{"compound": "Rb2LuSi4O10F", "space_group": "P21/m", "method": "r²SCAN", "ΔEf [eV per atom]": -3.13}
{"compound": "YbCuGe (ytterbium copper germanide)", "space_group": "P63/mmc", "method": "r²SCAN", "shear modulus μ [GPa]": 40, "Young's modulus of elasticity [GPa]": 101}
{"compound": "BeSb2 (beryllium antimonide)", "space_group": "C2221", "method": "r²SCAN", "ε_elec from r2SCAN": 11.35}
{"compound": "Y2Mn2O5N", "space_group": "Pmn21", "method": "r²SCAN", "ΔEf [eV per atom]": -2.66}
{"compound": "Ba4Mo9S22 (barium molybdenum sulfide)", "space_group": "P1", "method": "r2SCAN+rVV10", "ΔEf [eV per atom]": -1.28}
{"compound": "zinc blende gallium(III) arsenide", "system": "(001)-plane biaxial strain: +1.5%", "method": "GGA-PBEsol", "B0 [GPa]": 65, "expt.": "unstrained GaAs (cubic, F-43m): bulk modulus 75 GPa"}
{"compound": "Y3MgH4", "space_group": "P4/mmm", "method": "r²SCAN", "remark": "the magnetic order is undecided", "maximum atomic magnetic moment μ_max [μB]": 0.17, "net magnetization [T]": 0.02, "spin polarization ratio at the Fermi energy (absolute value) [%]": 14, "E(lowest non-FM order) − E(FM) [meV per magnetic atom]": 1}
{"compound": "intermetallic W2NiIr4Ga", "space_group": "P4/mmm", "method": "r²SCAN", "ρ [g/cm³]": 18.69, "cohesive energy (E_coh) [eV per atom]": 6.80, "density of states at the Fermi energy [per eV per atom]": 0.49}
{"compound": "Mg2Si", "space_group": "Fm-3m", "system": "+1.5% uniaxial strain along [001]", "method": "HSE03", "computed lowest direct bandgap [eV]": 2.330, "expt.": "unstrained Mg2Si (Fm-3m): smallest direct gap 2.17 eV (roughly, at 77 K, by reflectivity)"}
{"compound": "10^17.4 cm⁻³ Mg-doped GaP from growth at 850 °C and anion share 0.7", "method": "HSE (33% exact exchange) defect energies in mass action", "log10 of the p-type carrier density in 1/cm³": 17.36, "chemical-potential supersaturation [eV]": -0.270}
{"compound": "LiRhAs (lithium rhodium arsenide)", "space_group": "P63/mmc", "method": "r²SCAN", "ΔEf [eV per atom]": -0.53}
{"compound": "ordered Ta1.5Nb0.5B2S", "space_group": "P3m1", "method": "r2SCAN+rVV10", "ρ [g/cm³]": 9.32, "cohesive energy (E_coh) [eV per atom]": 7.19, "density of states at the Fermi energy [per eV per atom]": 0.19}
{"compound": "CrWO3", "space_group": "R32", "method": "r2SCAN+U", "volume per atom [Å3/atom]": 10.8}
{"compound": "NiRhAl2", "space_group": "P4/mmm", "method": "PET-OMAD-S (machine-learned potential)", "volume per atom [Å3/atom]": 12.5}
{"compound": "ThSi2-type barium digermanide", "method": "PBEsol, harmonic", "minimum PBEsol ω_opt at Γ (< 0 if imaginary) [1/cm]": 54, "ω_max(Γ) (PBEsol, no NAC) [1/cm]": 228, "min ωph(q) over cell-doubling q (PBEsol, < 0 if imaginary) [1/cm]": 40, "GGA-PBEsol frequency of the leading phonon instability (negative, 0 if absent) [1/cm]": 0, "PBEsol highest phonon frequency ω_max [1/cm]": 228, "average phonon frequency (PBEsol) [1/cm]": 109}
{"compound": "CaGaSiH", "space_group": "P3m1", "system": "(0001)-plane biaxial strain: +1.5%", "method": "GGA-PBEsol", "lowest Γ-point phonon frequency excluding acoustic modes (imaginary reported as negative) [1/cm]": 155.2}